Simulation summary

HSE06 run on NiGe(BO3)2 (R-3) finished: calculated band gap = 5.72 eV
LDA run on VTe (Cmcm), ε_[100] = +1.2%, uniaxial finished: calculated band gap = 0.00 eV
r²SCAN+D4 run on C20H20F6O4PS12 (P-1) finished: calculated band gap = 0.00 eV
TM run on Hf3Sn2O10 (R-3m) finished: calculated band gap = 2.63 eV
HSE06 run on CsLiZnTe2 (I-4m2) finished: calculated band gap = 2.49 eV
r²SCAN run on Ti3Se2S4 (C2/m), 1 GPa finished: calculated band gap = 0.00 eV
HSE06 run on Sm2SiCl2 (P-3m1) (remark: 4f levels left out) finished: calculated band gap = 0.24 eV
HSE06 run on RbC3O3N7 (Pca21) finished: calculated band gap = 3.44 eV
r²SCAN run on VWO4 (Pbcn) finished: calculated band gap = 0.00 eV
r²SCAN run on LaNbO4 (P2/c) finished: calculated band gap = 3.87 eV; vs experimental value: LaNbO4 (C2/c): optical gap = 4.35 eV (from a fit that allows for excitons, at an unstated temperature, by diffuse reflectance, on a powder)
r²SCAN run on Ti3Zn2Ga4 (C2/m) finished: calculated band gap = 0.00 eV
HSE06 run on K2Be(C2O4)2 (Pnma) finished: calculated band gap = 5.29 eV
HSE06 run on Li2SiSe3 (Cc) finished: calculated band gap = 3.59 eV
HSE06 run on CuBS2 (I-42d) finished: calculated band gap = 2.76 eV; vs experimental value: band gap = 3.61 eV (powder, UV-Vis diffuse reflectance)
LDA run on Au4Ag5In, (100) film, ca. 7 Å thick, in the ordered crystal's own setting finished: calculated band gap = 0.00 eV
r²SCAN+D3(BJ) run on GaGeP (P3m1), +1.5% shear strain between [0001] and [11-20] finished: calculated band gap = 1.04 eV
PBEsol+DMFT run on HfTiW4N2 (P4mm), m/n superlattice, m = 1, n = 1 finished: calculated band gap = 0.00 eV
r²SCAN+rVV10 run on Cs2TlYCl6 (P21/c) finished: calculated band gap = 4.61 eV
HSE06 run on CoPt3Ni2Ti3 (Imm2) finished: calculated band gap = 0.00 eV
HSE06 run on Na2HgSnSeS3 (P1) finished: calculated band gap = 2.41 eV
HSE06 run on Sr2CoTcO6 (P-1) finished: calculated band gap = 1.38 eV
r²SCAN+rVV10 run on Mg2SnF6 (P-31m) finished: calculated band gap = 4.56 eV
r²SCAN+rVV10 run on C10H8Cl2N8Zn (Cc) finished: calculated band gap = 3.55 eV
HSE06 run on Rb6GeBr8 (R-3) finished: calculated band gap = 4.53 eV
r²SCAN run on Y2ZnGa3 (Fmmm) finished: calculated band gap = 0.00 eV
HSE06, corrected for spin-orbit coupling run on Pb2V2O5(SeO3)2 (P-1) finished: calculated band gap = 3.79 eV; vs experimental value: Pb2V2O5(SeO3)2 (triclinic): band gap = 2.39 eV
G0W0@r²SCAN run on tetragonal TlInSe2, geometry from r2SCAN plus rVV10 nonlocal correlation finished: calculated band gap = 1.58 eV; vs experimental value: band gap = 1.22 eV (single crystal, 300 K, indirect)
revM11 run on CsGeBr3 (P4/mmm) finished: calculated band gap = 5.61 eV
HSE06 run on GdAgOSe (P4/nmm) finished: calculated band gap = 1.93 eV
optPBE-vdW run on Pt2AuAl (P4/mmm) finished: calculated band gap = 0.00 eV
r²SCAN run on LaIrAl2 (R-3m) finished: calculated band gap = 0.00 eV
r²SCAN run on La6MoO12 (R-3) finished: calculated band gap = 2.78 eV